r2SCAN+U run on NaMo2O2(PO4)(P2O7) [P-1] finished: volume = 13.4 Å³/atom [lab value: volume = 12.98 Å³/atom (diffraction)]
PBEsol run on Rh3Pt [#221] finished: longitudinal speed of sound in a polycrystal = 5.775 km/s, transverse speed of sound in a polycrystal = 3.209 km/s, elastic Debye temperature = 443.1 K
r2SCAN run on TiPt2 [#139] finished: density = 15.57 g/cm³, energy above competing phases = 87 meV/atom, cohesive energy = 6.25 eV/atom, states at Fermi level = 0.63 per eV per atom
r2SCAN+rVV10 run on Rb2Pt3Se4 [#70] finished: magnetic moment = 0.00 μB/atom
HSE06@PBE run on Sr2HfSnO6 [#53] finished: calculated band gap = 4.52 eV
an optimally tuned hybrid with spin-orbit coupling run on K3TaSe2S2 [#42] finished: calculated band gap = 4.09 eV
LDA run on A15 Nb3Ir finished: volume = 16.4 Å³/atom [lab value: volume = 16.89 Å³/atom (diffraction)]
r2SCAN+U run on KCuCoF6 [#129] finished: density = 3.72 g/cm³, energy above competing phases = 26 meV/atom
r2SCAN run on TaSeS [#156] finished: volume = 21.8 Å³/atom
r2SCAN+rVV10 run on PbGe5Te6 [#8] finished: formation energy = -0.10 eV/atom
r2SCAN run on purple gold (AuAl2) finished: lowest optical phonon at the zone centre (negative if imaginary) = 230.3 cm⁻¹, electron-phonon coupling constant λ = 0.351, electrons' mean free path at 300 K = 18.36 nm
r2SCAN+rVV10 run on HgZnCl4 [#82] finished: magnetic moment = 0.00 μB/atom
r2SCAN+rVV10 run on Ac3Ge2S3 [#139] finished: density = 6.89 g/cm³, cohesive energy = 5.38 eV/atom, states at Fermi level = 0.454 per eV per atom
PBEsol run on hexagonal close-packed Y, +1.5% (11-20) biaxial strain, out-of-plane dimension fixed finished: electron-phonon coupling constant λ = 0.641, electrons' mean free path at 300 K = 2.150 nm [lab value: unstrained Y (α, P63/mmc): electron–phonon coupling constant = 0.3]
PBE+D3(BJ) run on antifluorite Na2O, at p = 10 GPa finished: electron effective mass = 0.36 m_e
Boltzmann equation in PET-MAD, on a structure that the potential relaxed and DFT didn't run on CsGaSnTe4 [#23], temperature: 300 finished: share of the lattice thermal conductivity that is tunnelling between modes at 300 K by the Boltzmann equation in a learned potential = 7 %, share of the heat-carrying phonons' scattering that is by four-phonon collisions at 300 K by the Boltzmann equation in a learned potential = 17 %, free path beyond which half of the heat is carried at 300 K by the Boltzmann equation in a learned potential = 16.4 nm
PBEsol run on CuAu-ordered GaAlN2 finished: lattice constant a = 3.143 Å, lattice constant c = 4.425 Å, density = 4.737 g/cm³, mean distance to the nearest neighbour = 1.909 Å
LDA run on α-Sc, (0001) facet, 20.3 Å slab finished: surface energy = 1.45 J/m2
DFT (HSE06) run on inverse spinel NiMn2O4 [#74], start: HSE06 finished: band gap of the HSE06 run from which G0W0 starts = 1.37 eV
r2SCAN run on TiTa2Al [#123], lattice fixed to that of TiW2Al finished: calculated band gap = 0.00 eV
r2SCAN+rVV10 with independent particles and r2SCAN+rVV10's gap run on Cd2SnSiP4 [#82] finished: electronic permittivity by independent particles = 10.41, spread of the onset of absorption between polarisations = 0.09 eV
r2SCAN+U run on double perovskite Ca2CrSbO6 finished: volume = 11.5 Å³/atom
r2SCAN run on K3Sc4S8 [#166] finished: volume = 24.2 Å³/atom
the RPA on the volume (on PBEsol's orbitals) run on Rb2BaSnTe4 [I-42m] finished: volume by the RPA = 39.04 Å³ per atom